DFT results

* CuAl$_{0.5}$Ga$_{0.5}$Te$_2$ in No. 122, statistically disordered mixed crystal: HSE06 computed E$_{gap}$ 1.72 eV; vs measured: CuAl0.5Ga0.5Te2 (alloy, I-42d): band gap = 1.65 eV (film, optical absorption)
* monoclinic Au$_2$(Se$_2$O$_5$)(SeO$_3$)$_2$ in No. 15: HSE06 computed E$_{gap}$ 2.99 eV
* monoclinic BiScS$_2$ in No. 15: HSE06 computed E$_{gap}$ 0.00 eV
* orthorhombic Si$_5$C$_3$ in No. 38, pressure: 8 GPa: HSE06 computed E$_{gap}$ 0.00 eV